DFT results

| Crystal | Symmetry | Method | Result | experiment |
|---|---|---|---|---|
| Ti4Co3 | R-3 | r²SCAN | energy above the convex hull 61 meV atom⁻¹; crystal binding energy relative to isolated atoms 4.99 eV/atom; density of states at the Fermi energy 0.72 per eV per atom; bare Sommerfeld coefficient 11.83 mJ/(mol K²); density 6.30 g cm⁻³ | - |
| U3NiRu2Al3 | P-62m | r²SCAN | energy above the convex hull 47 meV atom⁻¹; crystal binding energy relative to isolated atoms 5.41 eV/atom; density of states at the Fermi energy 0.41 per eV per atom; bare Sommerfeld coefficient 8.73 mJ/(mol K²); density 10.74 g cm⁻³; SOC-corrected formation energy -0.512 eV/atom | - |
| CuRuLa2N | P4/mmm | r²SCAN | energy above the convex hull 110 meV atom⁻¹; crystal binding energy relative to isolated atoms 5.18 eV/atom; density of states at the Fermi energy 0.39 per eV per atom; bare Sommerfeld coefficient 4.55 mJ/(mol K²); density 7.28 g cm⁻³ | - |
| Pd7SbAs2 | I4/mmm | r²SCAN | energy above the convex hull 20 meV atom⁻¹; crystal binding energy relative to isolated atoms 4.08 eV/atom; density of states at the Fermi energy 0.51 per eV per atom; bare Sommerfeld coefficient 12.1 mJ/(mol K²); density 10.19 g cm⁻³; SOC-corrected formation energy -0.378 eV/atom | - |
| Ga2TiHf2 | P4/mbm | r²SCAN | energy above the convex hull 32 meV atom⁻¹; crystal binding energy relative to isolated atoms 5.15 eV/atom; density of states at the Fermi energy 0.58 per eV per atom; bare Sommerfeld coefficient 6.80 mJ/(mol K²); density 9.82 g cm⁻³; SOC-corrected formation energy -0.536 eV/atom | - |
| AgRhBa2 | Amm2 | r²SCAN | energy above the convex hull 47 meV atom⁻¹; crystal binding energy relative to isolated atoms 3.30 eV/atom; density of states at the Fermi energy 0.18 per eV per atom; bare Sommerfeld coefficient 1.68 mJ/(mol K²); density 6.36 g cm⁻³ | - |
| Ga3VTi4 | I4/mcm | r²SCAN | energy above the convex hull 0.0 meV atom⁻¹; crystal binding energy relative to isolated atoms 4.48 eV/atom; density of states at the Fermi energy 0.44 per eV per atom; bare Sommerfeld coefficient 8.32 mJ/(mol K²); density 5.93 g cm⁻³ | - |
| Al15Rh7Ti8 | Imm2 | r²SCAN | energy above the convex hull 0.0 meV atom⁻¹; crystal binding energy relative to isolated atoms 5.15 eV/atom; density of states at the Fermi energy 0.54 per eV per atom; bare Sommerfeld coefficient 37.8 mJ/(mol K²); density 5.58 g cm⁻³ | - |
| CrB-type IrTh | - | r²SCAN | energy above the convex hull 0.0 meV atom⁻¹; crystal binding energy relative to isolated atoms 7.62 eV/atom; density of states at the Fermi energy 0.59 per eV per atom; bare Sommerfeld coefficient 2.76 mJ/(mol K²); density 15.02 g cm⁻³; SOC-corrected formation energy -1.083 eV/atom | Sommerfeld coefficient 4.8 mJ/(mol K²) (from the heat capacity) |
| Mo2NbTi | P4/mmm | r²SCAN | energy above the convex hull 56 meV atom⁻¹; crystal binding energy relative to isolated atoms 5.66 eV/atom; density of states at the Fermi energy 1.33 per eV per atom; bare Sommerfeld coefficient 12.56 mJ/(mol K²); density 8.53 g cm⁻³ | - |
| Ga3Ni2Sc2 | C2/m | r²SCAN | energy above the convex hull 50 meV atom⁻¹; crystal binding energy relative to isolated atoms 4.33 eV/atom; density of states at the Fermi energy 0.72 per eV per atom; bare Sommerfeld coefficient 11.90 mJ/(mol K²); density 6.37 g cm⁻³ | - |
| Al24Pt9Sc4 | P-1 | r²SCAN | energy above the convex hull 0.0 meV atom⁻¹; crystal binding energy relative to isolated atoms 5.10 eV/atom; density of states at the Fermi energy 0.21 per eV per atom; bare Sommerfeld coefficient 18.1 mJ/(mol K²); density 7.06 g cm⁻³; SOC-corrected formation energy -0.946 eV/atom | - |
| VIr6Al5 | Immm | r²SCAN | energy above the convex hull 35 meV atom⁻¹; crystal binding energy relative to isolated atoms 6.38 eV/atom; density of states at the Fermi energy 0.16 per eV per atom; bare Sommerfeld coefficient 4.6 mJ/(mol K²); density 13.66 g cm⁻³; SOC-corrected formation energy -0.905 eV/atom | - |
| Mg4Pd3Pt2 | P-3m1 | r²SCAN | energy above the convex hull 60 meV atom⁻¹; crystal binding energy relative to isolated atoms 4.10 eV/atom; density of states at the Fermi energy 0.29 per eV per atom; bare Sommerfeld coefficient 6.12 mJ/(mol K²); density 9.59 g cm⁻³; SOC-corrected formation energy -0.685 eV/atom | - |
| IrCoMg2As2 | Ibam | r²SCAN | energy above the convex hull 131 meV atom⁻¹; crystal binding energy relative to isolated atoms 3.92 eV/atom; density of states at the Fermi energy 0.32 per eV per atom; bare Sommerfeld coefficient 4.50 mJ/(mol K²); density 7.62 g cm⁻³; SOC-corrected formation energy -0.407 eV/atom | - |
| AlAg2BaSe4 | I222 | r2SCAN+rVV10 | energy above the convex hull 19 meV atom⁻¹; crystal binding energy relative to isolated atoms 3.89 eV/atom; density of states at the Fermi energy 0.38 per eV per atom; bare Sommerfeld coefficient 7.12 mJ/(mol K²); density 5.69 g cm⁻³ | - |